(1 1 1) silicon surface, 12.6 Å film with H-terminated surfaces / HSE06@PBE / surface IP 5.11 eV
CaCdCl₄ (C2/m), sheet, 1-layer slab / PBE+D3 / surface IP 8.01 eV
InN (F-43m), (110) surface, 10.6 Å film / r2SCAN meta-GGA / surface IP 5.33 eV
(1 0 0) AcSBr surface (Pbca) / r2SCAN+rVV10 / surface IP 6.29 eV
(0 1 0) SnGe₄Te₅ surface (Cm), thickness t = 4.2 Å / DFT (PBEsol) / surface IP 4.41 eV
(11-20) MgZnO₂ surface (P3m1), thickness t = 6.6 Å / DFT (PBE) / surface IP 5.77 eV
Ba2AgO2Cl (R-3m), (10-14) surface / r2SCAN meta-GGA / surface IP 4.10 eV
(1 1 0) zinc-blende gallium(III) nitride surface (F-43m), thickness t = 7.9 Å / DFT-LDA / surface IP 6.07 eV [experimental value: GaN (P63mc): surface ionisation energy = 7.5 eV (p-type; sum of electron affinity and band gap)]
SiGe (Pmma), (100) surface, 5.9 Å film, hydrogen-capped / DFT (PBE) / surface IP 4.73 eV
GeBiInTe₄, sheet, biaxially strained in-plane by +1% / DFT (PBE) (remark: doubtful) / IP 5.02 eV
(0 0 1) sodium hexafluorophosphate surface (Fm-3m), thickness t = 7.8 Å / PBE0@PBE / surface IP 11.82 eV
karrooite (MgTi2O5) (Cmcm), (001) surface, 15.2 Å film / DFT-LDA / surface IP 6.48 eV
(0 1 0) CdHgZnTe₃ surface (Imm2), thickness t = 4.5 Å / DFT (PBEsol) / surface IP 5.17 eV
tin(IV) selenide, sheet, parallel bilayer, Se-on-Se stacking / HSE06@PBE / IP 6.44 eV
indium monosulfide, sheet, parallel bilayer, S-on-In stacking / PBE+D3(BJ) / IP 6.08 eV
(0 0 1) bronze-phase titania surface, thickness t = 6.3 Å / DFT (PBE) / surface IP 6.88 eV [experimental value: TiO2 (P42/mnm): surface ionisation energy = 7.36 eV (single crystal, (001) face, photoelectron spectroscopy)]
boron nitride (P-6m2), sheet, 1-layer slab / DFT-LDA / surface IP 6.15 eV
CdHgS2 (R3m), (11-20) surface, 6.2 Å film / HSE06@PBE / surface IP 6.30 eV
(0 0 1) BaPb(OH)₄ surface (P2) / r2SCAN+rVV10 / surface IP 4.32 eV
rock-salt SrSe (Fm-3m), (110) surface, 11.0 Å film / LAK / surface IP 4.27 eV
(1 1 0) rock-salt lead(II) selenide surface, thickness t = 11.0 Å / rVV10 / surface IP 4.63 eV
BiSbTe₃ (R-3m), sheet, 1-layer slab / DFT-LDA / surface IP 5.30 eV
K4ZnAs2 (R-3m), (11-20) surface, 5.7 Å film / r2SCAN meta-GGA / surface IP 2.08 eV
(1 1 0) Na₂ClF surface (P4/mmm), thickness t = 13.3 Å / DFT (PBE) / surface IP 6.70 eV
TiSSe, sheet, using the ZrSSe cell parameters / DFT (PBEsol) / IP 5.79 eV
(02-21) MgH₂F₄ surface (R-3) / r2SCAN+rVV10 / surface IP 9.96 eV
AsSbSe₂Te, sheet, bilayer, 180° twist, Se on top of Se / PBE+D3(BJ) (remark: doubtful) / IP 5.31 eV
(11-20) 2H delafossite copper indium oxide surface, thickness t = 8.3 Å / PBE+D4 / surface IP 4.45 eV
(1 0 0) tetragonal rutile stannic oxide surface, thickness t = 9.5 Å / HSE06@PBE / surface IP 9.32 eV [experimental value: SnO2 (P42/mnm): surface ionisation energy = 7.9 eV]
(1 1 0) CsCl-type potassium iodide surface, thickness t = 9.2 Å / PBE0@PBE / surface IP 6.06 eV [experimental value: KI (Fm-3m): surface ionisation energy = 7.3 eV (photoemission threshold)]
(10-10) TaSiC₂ surface (P6₃mc), thickness t = 5.5 Å / DFT (PBEsol) / surface IP 5.18 eV
2H-MoTe2 (P63/mmc), sheet, 2 layers / rev-vdW-DF2 / surface IP 5.03 eV [experimental value: MoTe2 (P63/mmc): surface ionisation energy = 4.9 eV ((0001) face, photoemission)]